Computed values

* Pb3O2(SeO4) (P21/m): r2SCAN+rVV10 volume 16.8 Å³/atom
* CaPtH3 (Pm-3m): anisotropic Eliashberg theory in PBEsol superconducting temperature by anisotropic Eliashberg theory 0.0 K
* alpha-quartz SiO2 (P3_121), P = 2 GPa: PBEsol lowest optical phonon at the zone centre (negative if imaginary) 130.4 cm⁻¹, mean lattice thermal conductivity at 300 K 7.847 W/(m K), lattice thermal conductivity across the c axis at 300 K 5.635 W/(m K), lattice thermal conductivity along the c axis at 300 K 12.27 W/(m K), mean lattice thermal conductivity at 300 K with a single isotope of each element 7.865 W/(m K); vs expt.: SiO2 (P3221) at ambient pressure: thermal conductivity = 12.1 W/(m K) (along c, 295 K, lock-in micro-thermography); SiO2 (quartz, P3121) at ambient pressure: thermal conductivity = 7.69 W/(m K) (average over directions); SiO2 (α-quartz, P3121) at ambient pressure: thermal conductivity = 6.8 W/(m K) (single crystal, in the basal plane, 273 K)
* AgAl (P213): r2SCAN mean ε2 of the transitions between bands from 800 to 2500 nm 64.7, mean absorption of a small sphere in water from 700 to 1350 nm 2.1 μm² per μm³, mean absorption of a small sphere in water from 400 to 700 nm 7.3 μm² per μm³